Computed values

Crystal  Symmetry  Method  Cell volume per atom [Å3/atom]  experiment
IrO2  P42/mnm  PET-OMAD-S (machine-learned potential)  10.5  volume = 10.68 Å³/atom (diffraction)
tetragonal PdSr₂Na₂  I4/mmm, No. 139  DFT (r2SCAN)  36.0  -